DFT results

- Zn2NI (space group No. 62): r2SCAN+rVV10 formation energy per atom -0.36 eV per atom
- ScLu2Mg3 (space group No. 164): LDA volume per atom 23.0 Å³/atom
- BeP2O5F2 (space group No. 199): r²SCAN mass per unit volume 1.11 g/cm^3, formation energy with respect to competing phases 8 meV per atom, atomization energy per atom 5.27 eV per atom
- Y2TlCl7 (space group No. 8): HSE06 calculated band-gap energy 5.22 eV
- In3La (space group No. 221): PBEsol (remark: without LO-TO splitting) highest phonon wavenumber at q = 0 (without LO–TO splitting) 145 cm⁻¹
- A15 IrV3: r²SCAN volume per atom 13.4 Å³/atom; vs measured: volume 13.70 Å³/atom (diffraction)
- L12 Rh3Zr: PBE volume per atom 15.5 Å³/atom; vs measured: volume 15.06 Å³/atom (diffraction)
- Al3InAs4 (space group No. 215): PBEsol Hill-averaged Poisson ratio 0.278, theoretical Vickers hardness (Hv, empirical model) 5.357 GPa, polycrystalline longitudinal sound velocity 5.197 km s⁻¹, transverse elastic wave velocity in the polycrystal 2.884 km s⁻¹, θD^el 331.0 K
- PbRhHf (space group No. 216): r²SCAN formation energy per atom -0.49 eV per atom
- SiGe7 (space group No. 215), under biaxial strain of +0.8% in the (111) plane: LDA ΔE vs. the undeformed cell 1.590 meV per atom, mean in-plane normal stress in the tension-positive convention 1.458 GPa
- Ag2BaAs2 (space group No. 139), in the unit cell of BaPd2As2: r²SCAN electronic density of states near the Fermi level (within about 0.2 eV) 0.258 states/eV per atom, polarization-averaged intraband plasma energy 2.656 eV, in-plane Drude plasma frequency 2.624 eV, c-axis Drude plasma frequency 2.719 eV, directionally averaged resistivity–mean free path product 36.64 10⁻¹⁶ Ω m², basal-plane ρλ 40.58 10⁻¹⁶ Ω m²
- CH3NH3SnCl3 (space group Pm): r2SCAN with spin-orbit coupling valence-band-edge Rashba constant calculated with r²SCAN 0.46 eV Å, valley splitting energy at the top of the valence band with the r2SCAN meta-GGA 0.000 meV
- Tl2Ac2CdSe5 (space group P3m1): r²SCAN volume per atom 33.5 Å³/atom
- Ag3PO4 (space group No. 218): HSE06 calculated band-gap energy 1.77 eV
- K3SeS2 (space group No. 71): r2SCAN+rVV10 formation energy per atom -1.08 eV per atom
- TlCsO2 (space group No. 166): r²SCAN formation energy per atom -0.79 eV per atom
- Tl-1201 (CuSr2TlO5): r2SCAN+rVV10 energy width of the hyperbolic regime 0.06 eV, chroma 7, CIE 1976 lightness (L*) 51, CIE a* 5, b* value 4, lowest principal plasma energy 1.16 eV
- Nb2WTa (space group No. 216): PBEsol wavenumber of the lowest-lying optical phonon at the Brillouin zone centre (negative if imaginary) 162.7 cm⁻¹, total EPC strength λ 0.649, electronic MFP λe (T = 300 K) 5.808 nm
- TiGeBr6 (space group No. 5): HSE06+D3 volume per atom 28.5 Å³/atom
- cubic Na2S, under biaxial strain of -1% in the (001) plane: PBE calculated band-gap energy 2.58 eV
- SnGe2O6 (space group No. 15), (001) slab, 7.9-Å-thick slab: HSE06@PBE surface IP 8.54 eV
- InS (space group No. 84): HSE06 net spin moment 0.00 Bohr magnetons per atom
- rhombohedral Sb (space group No. 166), under biaxial strain of -2.25% in the (10-10) plane: PBE+D4 calculated band-gap energy 0.00 eV; vs measured: unstrained Sb (amorphous): band gap 0.1 eV
- AuPd2Mn4Ti2 (space group No. 139): r²SCAN net spin moment 0.00 Bohr magnetons per atom